DFT results

At the r²SCAN level, LaY2P3 (space group Immm) shows a V/N of 25 A^3/atom.

At the GGA-PBEsol level, intermetallic Ta₂Pb (space group I4/mmm) ((110) in-plane biaxial strain of -2.4%) shows a V/N of 19 A^3/atom.

At the PET-MAD-S 1.6 (machine-learned potential) level, intermetallic Y₂PtCuAl₄ (space group Amm2) shows a V/N of 19 A^3/atom.

According to SevenNet-0+D3(BJ) (machine-learned potential), β-Mg₂Si ((111) in-plane biaxial strain of -2%) has a V/N of 20 A^3/atom. In experiments on unstrained Mg2Si (Fm-3m), the volume is 21.22 Å³/atom (diffraction).

At the GGA-PBEsol level, the cerium yttrium rhodium phosphide CeY₃Rh₄P₄ (space group C2) ((001) in-plane biaxial strain of -1%) shows a V/N of 18 A^3/atom.

According to r²SCAN, intermetallic Cr₄Fe₂PtNi₃ (space group P4mm) (remark: doubtful: it relaxed to a cell whose proportions differ from the given one's by over 8%) has a V/N of 12 A^3/atom.

According to r2SCAN+rVV10, the cadmium zinc chloride Cd₂ZnCl₆ (space group C2/c) has a V/N of 25 A^3/atom.

According to MS1, InAlPBi (space group Pmc2₁) has a V/N of 28 A^3/atom.